Computed values

| compound | space group | case | method | remark | result | lab value |
|---|---|---|---|---|---|---|
| wurtzite-stannite MnCu2SiS4 | - | - | r2SCAN | - | Neel temperature 8.9 K; mean field temperature 21 K; Curie Weiss temperature -24 K; magnon bandwidth 2.3 meV; fastest magnon speed 1.7 km/s | Néel temperature 8 K (for Mn, of the Mn moments, from the magnetic susceptibility, on a polycrystal), Curie-Weiss temperature -12.5 K (from the magnetic susceptibility, on a polycrystal) |
| CsBe2(HPO4)(PO4) | P-1 | - | r2SCAN | - | electron effective mass 0.52 m_e | - |
| SnClI | Pnma | - | rVV10 | - | lowest optical phonon at the zone centre (negative if imaginary) 23.56 cm⁻¹ | - |
| C3H5N13O2 | C2/c | - | r²SCAN+rVV10 | - | electron effective mass 6.40 m_e | - |
| In3Rh2 | P-3m1 | -0.8% uniaxial strain along [0001] | r2SCAN | - | mean transverse strain 0.226 % | - |
| Zn2AgCaF8 | I-4m2 | - | r2SCAN | - | largest spin moment within a sphere 0.59 μB | - |
| HgCoS2 | P63/mmc | - | HSE06 | - | computed band gap 0.00 eV | - |
| SnIn2Au2Sb | R3m | - | AM05 | doubtful: it includes the strain energy of another functional's geometry | formation energy -0.14 eV/atom | - |
| BeCu2SiTe4 | I-42m | - | derived from HSE06, and from the study of doping limits (r²SCAN+rVV10, against HSE06's band edges) | - | span between the two doping limits 0.35 eV | - |
| Bi2Sn4Se7 | C2/m | - | r²SCAN+rVV10 | - | rms displacement at 298 K (Bi, b) 0.126 Å; rms displacement at 298 K (Bi, c) 0.118 Å; rms displacement at 298 K (Sn, a) 0.127 Å; rms displacement at 298 K (Sn, b) 0.127 Å; rms displacement at 298 K (Sn, c) 0.129 Å | - |
| ZnCs2O2 | P21/c | - | r2SCAN | - | elastic constant (C46) -0.6 GPa | - |
| Al2Ga2NP3 | Cm | - | r2SCAN | - | volume 17.5 Å³/atom | - |
| TiSc2CaO6 | R3 | at 300 K | r2SCAN | - | frequency below which heat is carried (50%) 75 cm-1; frequency below which heat is carried (90%) 193 cm-1 | - |
| IrCsTe2 | P63/mmc | - | optB88-vdW | - | lowest optical phonon at the zone centre (negative if imaginary) 26.15 cm⁻¹ | - |
| CdS2O7 | P21/c | - | r2SCAN | - | elastic constant (C44) 14.4 GPa; elastic constant (C55) 12.0 GPa; elastic constant (C66) 23.9 GPa; elastic constant (C15) 4.1 GPa; elastic constant (C25) 3.7 GPa; elastic constant (C35) 0.8 GPa | - |
| Th2S3-type titanium sesquioxide | - | - | r²SCAN+U | - | mean linear thermal expansion (100 K) 2.7 ppm/K; mean linear thermal expansion (200 K) 7.3 ppm/K; mean linear thermal expansion (300 K) 9.6 ppm/K; mean linear thermal expansion (400 K) 10.7 ppm/K; mean linear thermal expansion (500 K) 11.3 ppm/K; mean linear thermal expansion (700 K) 11.9 ppm/K | Ti2O3 (R-3c): linear thermal expansion coefficient 26 10⁻⁶/K (along c, 283 to 333 K) |
| Fe3Al5 | P4/mmm | - | PET-OMat-S (machine-learned potential) | - | shear modulus (Hill average) 104.3 GPa; Young's modulus (Hill average) 253.8 GPa; elastic constant C11 267.6 GPa; elastic constant C12 102.2 GPa; elastic constant C13 99.20 GPa; elastic constant C33 214.8 GPa | - |
| MgCaGe | P63/mmc | - | HISS | - | lowest optical phonon at the zone centre (negative if imaginary) -76.14 cm⁻¹ | - |
| SrAl3Ge2 | P-3m1 | - | r2SCAN | - | density 4.15 g/cm³; energy above competing phases 176 meV/atom; cohesive energy 3.62 eV/atom; states at Fermi level 0.33 per eV per atom | - |
| InSbO4 | P21/c | interstitial Sb | DD-RSH-CAM | further charges may be stable | transition level above valence band (+1/0) 4.00 eV; transition level below conduction band (+1/0) 0.02 eV | - |
| Al3Cu | P42/n | - | r2SCAN | - | permittivity at 633 nm (ε1) -31; permittivity at 633 nm (ε2) 38 | - |
| Cs2MgPb | Cmcm | neutral He interstitial, 32-atom cell | PBE0 | - | computed widest gap near the Fermi level 1.156 eV; computed gap between filled and empty levels 1.156 eV | - |
| stack with a mixed oxide of tantalum (75%) and scandium (25%) between amorphous SiO2 and amorphous HfO2 | - | - | r2SCAN | a learned potential made the glass | threshold shift -0.075 V; added thickness 3.00 Å; energy per cation from its crystalline oxide 0.179 eV | - |
| CuCaSrGeSi2 | Fmmm | - | r2SCAN | - | colour CIELAB (L*) 71; colour CIELAB (a*) -3; colour CIELAB (b*) -4; colour CIELAB (C*) 5 | - |